{"compound": "tetragonal HgN4P2", "space_group": "I-4", "method": "DFT-r2SCAN", "density [g/cm³]": 6.35, "energy above competing phases [meV/atom]": 105, "cohesive energy [eV/atom]": 3.99}
{"compound": "zinc-blende GaAs", "space_group": "F-43m", "observed": "density 5.317 g/cm³ (zincblende), cohesive energy 151.7 kcal/mol, or 3.289 eV per atom (sphalerite, heat of atomization from formation and evaporation heats)", "method": "DFT-PBE", "density [g/cm³]": 5.07, "energy above competing phases [meV/atom]": -351, "cohesive energy [eV/atom]": 3.15}
{"compound": "hexagonal Bi3CsK3", "space_group": "P6_3/m", "method": "DFT-r2SCAN", "theoretical band gap [eV]": 0.00}
{"compound": "AuTl", "space_group": "P63/mmc", "method": "DFT-r2SCAN", "formation energy [eV per atom]": 0.02}
{"compound": "orthorhombic AsCuTe", "space_group": "Pnma", "method": "r²SCAN+rVV10", "net magnetic moment [μB per atom]": 0.00}
{"compound": "NaLi3Cu2N2", "space_group": "Pmm2", "method": "DFT-HSE06", "net magnetic moment [μB per atom]": 0.00}
{"compound": "orthorhombic F2KO2P", "space_group": "Pnma", "system": "gap: G0W0", "method": "the Bethe-Salpeter equation (on r²SCAN's bands, from G0W0's gap)", "theoretical photon energy of the first bright exciton (counted from G0W0's gap) [eV]": 7.96}
{"compound": "tetragonal Al2F7Rb", "space_group": "P4/mmm", "method": "DFT-r2SCAN", "density [g/cm³]": 3.42, "energy above competing phases [meV/atom]": 52, "cohesive energy [eV/atom]": 5.10}
{"compound": "trigonal AgCl3Li2", "space_group": "P-3m1", "method": "DFT-r2SCAN", "density [g/cm³]": 3.43, "energy above competing phases [meV/atom]": 15, "cohesive energy [eV/atom]": 3.22}
{"compound": "zinc blende AlSb", "system": "at 0.5 GPa", "observed": "AlSb (F-43m) at ambient pressure: volume 28.86 Å³/atom (diffraction)", "method": "rSCAN", "volume [Å³ per atom]": 29.1}
{"compound": "KGe2V3O9", "space_group": "Cmcm", "method": "r²SCAN+U", "density [g/cm³]": 3.91, "energy above competing phases [meV/atom]": -12}
{"compound": "rhombohedral CuInO2", "space_group": "R-3m", "system": "fixed ScCuO2 cell", "method": "DFT-PBEsol", "mean distance to the nearest neighbour [Å]": 1.867, "mean distance from the In site to its 6 nearest neighbours [Å]": 2.122}